{"compound": "Na(110) on Ta-ended Ta2AlC(0001) (211 MAX structure)", "method": "r2SCAN+rVV10", "ideal work of separation (W_sep) [J/m2]": 1.58, "metal–substrate work of adhesion Wa (not exceeding 2σ_metal) [J/m2]": 0.526, "wetting angle θ [°]": 0, "interface spacing [Å]": 2.87}
{"compound": "Ni8RhSe8", "space_group": "Fm-3m", "method": "DFT (r2SCAN)", "Ni 3d partial density of states at the Fermi level per eV per Ni atom": 0.94, "Rh 4d partial density of states at the Fermi level per eV per Rh atom": 0.79, "Se 4p partial density of states at the Fermi level per eV per Se atom": 0.60}
{"compound": "Ta5RhPt4", "space_group": "P4/mmm", "method": "DFT (r2SCAN)", "11 component of the elastic stiffness tensor in Voigt notation [GPa]": 483, "12 component of the elastic stiffness tensor in Voigt notation [GPa]": 127, "13 component of the elastic stiffness tensor in Voigt notation [GPa]": 173, "33 component of the elastic stiffness tensor in Voigt notation [GPa]": 469, "44 component of the elastic stiffness tensor in Voigt notation [GPa]": 151, "66 component of the elastic stiffness tensor in Voigt notation [GPa]": 44.1}
{"compound": "β-MoB2", "method": "DFT (r2SCAN)", "shear elastic modulus [GPa]": 237, "Young's modulus [GPa]": 567, "measured": "MoB2 (phase not stated): Young's modulus 569 GPa"}
{"compound": "Rb2VF4", "space_group": "I4/mmm", "system": "-1% biaxial strain in the (001) plane", "method": "WC", "total magnetic moment per atom [μ_B/atom]": 0.0}
{"compound": "cementite-type Pd3Si", "system": "at T = 600 K", "method": "DFT (r2SCAN)", "remark": "metallic, and in good metals electrons carry most of the heat; by r2SCAN, their part is 30 W/(m K) at 300 K; the lattice part leaves out scattering by electrons, so may be too high", "phonon thermal conductivity along the a axis [W/m·K]": 1.3, "κ_lat (b axis) [W/m·K]": 1.7, "lattice thermal conductivity along [001] [W/m·K]": 1.3}
{"compound": "trigonal TiSn2Pt2Se10", "space_group": "P3m1, No. 156", "system": "+2.4% [1-100] uniaxial strain", "method": "r2SCAN0", "remark": "doubtful", "computed band-gap energy [eV]": 0.7}
{"compound": "tetragonal TaMn2Ni9", "space_group": "P4/mmm, No. 123", "method": "DFT (r2SCAN)", "Ta 5d partial density of states at the Fermi level per eV per Ta atom": 0.37, "Mn 3d partial density of states at the Fermi level per eV per Mn atom": 0.17, "Ni 3d partial density of states at the Fermi level per eV per Ni atom": 0.49}
{"compound": "monoclinic C6N4", "space_group": "P2_1/c, No. 14", "system": "under biaxial strain of +1.6% in the (010) plane", "method": "HSE06+BSE", "binding energy of the lowest zero-momentum exciton [eV]": 0.759, "optical gap (lowest bright exciton) [eV]": 2.304}
{"compound": "orthorhombic C14H8Se2", "space_group": "Pbca, No. 61", "system": "under 4 GPa pressure", "method": "HSE06+D3", "cell volume per atom [Å^3/atom]": 10, "measured": "C14H8Se2 (Pbca) at ambient pressure: volume 11.95 Å³/atom (293 K, diffraction)"}
{"compound": "half-Heusler TaCoSn", "method": "DFT (r2SCAN)", "minimum Co–Sn interatomic distance [Å]": 2.56, "minimum Ta–Co interatomic distance [Å]": 2.56}
{"compound": "La2Mg4NiAu", "space_group": "Amm2", "method": "DFT (r2SCAN)", "11 component of the elastic stiffness tensor in Voigt notation [GPa]": 73.8, "12 component of the elastic stiffness tensor in Voigt notation [GPa]": 48.0, "13 component of the elastic stiffness tensor in Voigt notation [GPa]": 31.9, "22 component of the elastic stiffness tensor in Voigt notation [GPa]": 73.1, "23 component of the elastic stiffness tensor in Voigt notation [GPa]": 40.6, "33 component of the elastic stiffness tensor in Voigt notation [GPa]": 99.4}
{"compound": "Cu5Ag2", "space_group": "C2/m", "method": "DFT (r2SCAN)", "absorption cross section per particle volume (C_abs/V) for a small sphere immersed in water, 400 to 700 nm [μm²/μm³]": 30, "absorption cross section per particle volume (C_abs/V) for a small sphere immersed in water, 700 to 1350 nm [μm²/μm³]": 1.0}
{"compound": "FeSn2V3(PO4)6", "space_group": "P1", "method": "r2SCAN+U", "density of states effective mass for electrons [m₀]": 9.9, "effective density of states for electrons at room temperature [cm^-3]": 7.8e+20, "separation between the lowest conduction band and the next one of the same spin [eV]": 0.01, "effective hole mass for density of states calculations [m₀]": 15, "effective density of states in the valence band at room temperature [cm^-3]": 1.5e+21, "VB1–VB2 splitting in the spin channel of the VBM [eV]": 0.07}
{"compound": "monoclinic InGaZnO4", "space_group": "P2/m, No. 10", "system": "defect pair of the H interstitial and a N atom occupying an O lattice site (H_i–N_O), chemically ordered alloy", "method": "DFT (r2SCAN)", "complex binding energy (energy released on pairing) for (N_O–H_i)^0 from N_O^1- + H_i^1+ [eV]": 1.40}
{"compound": "C10H10Cl5FeN2", "space_group": "Ama2", "method": "r2SCAN+rVV10", "EFG Vzz (Fe) [×10²¹ V/m²]": 2.97, "Fe quadrupolar asymmetry parameter ηQ": 0.21}